First-principles data

## hexagonal GaZnLi (P-6m2, #187)
r2SCAN results
volume: 15.6 Å³/atom

## Cu3VSe4 (I-43m)
r2SCAN results
volume: 18.0 Å³/atom

## TaS3 (P21/m)
r²SCAN+rVV10 results
volume: 18.1 Å³/atom
experimental value: TaS3 (C2/m): volume 19.46 Å³/atom (293 K, diffraction)

## trigonal Nb3SBr7 (P3m1, #156)
r²SCAN+rVV10 results
volume: 25.2 Å³/atom

## RbCuO (Pnma)
r²SCAN+rVV10 results
volume: 22.1 Å³/atom
experimental value: RbCuO (I4/m): volume 22.12 Å³/atom (diffraction)

## SrAuAs (P63/mmc)
HSEsol results
volume: 24.0 Å³/atom

## cubic Ba3PH3 (Pm-3m, #221)
r²SCAN+rVV10 results
volume: 33.2 Å³/atom

## Ba2OBr2 (P-3m1)
optB86b-vdW results
volume: 31.2 Å³/atom

## tetragonal Ca9Rb2Se9 (P4/nmm, #129)
r2SCAN results
volume: 31.1 Å³/atom

## tetragonal FeCsBr4 (I41/a, #88)
r²SCAN+rVV10 results
volume: 38.0 Å³/atom
experimental value: FeCsBr4 (Pnma): volume 36.72 Å³/atom (299 K, diffraction)

## antifluorite sodium monosulfide (Fm-3m, #225), at 8 GPa
PBE results
volume: 19.8 Å³/atom
experimental value: Na2S (Fm-3m) at ambient pressure: volume 23.39 Å³/atom (diffraction)

## hexagonal AuBaSb (P63/mmc, #194)
LDA results
volume: 29.2 Å³/atom
experimental value: volume 30.23 Å³/atom (diffraction)

## rhombohedral manganic chloride (R-3c, #167)
r²SCAN+rVV10 results
volume: 21.1 Å³/atom

## triclinic B2TeO6 (P-1, #2)
r²SCAN+rVV10 results
volume: 10.6 Å³/atom

## rhombohedral TiAuS2 (R-3m, #166)
r2SCAN results
volume: 18.9 Å³/atom

## iridium
r2SCAN results
volume: 14.2 Å³/atom
experimental value: volume 14.15 Å³/atom (diffraction)

## orthorhombic SnNi2Ge (Pmmn, #59)
r2SCAN results
volume: 15.3 Å³/atom

## tetragonal Sc4YN5 (I4/mmm, #139)
r2SCAN results
volume: 12.1 Å³/atom

## stannite SnZnAg2Te4
r²SCAN+rVV10 results
volume: 31.6 Å³/atom

## trigonal WAlCN (P3m1, #156)
PBEsol results
volume: 11.7 Å³/atom

## cubic CdNb6Sb (Pm-3, #200)
r2SCAN results
volume: 18.5 Å³/atom

## trigonal potassium lutetium double phosphate (P-3m1, #164)
r2SCAN results
volume: 14.6 Å³/atom
experimental value: K3Lu(PO4)2 (P-3): volume 14.68 Å³/atom (diffraction)

## orthorhombic CsTe (Immm, #71)
r2SCAN results
volume: 59.3 Å³/atom

## tetragonal InPd4 (I4/m, #87)
r2SCAN results
volume: 15.7 Å³/atom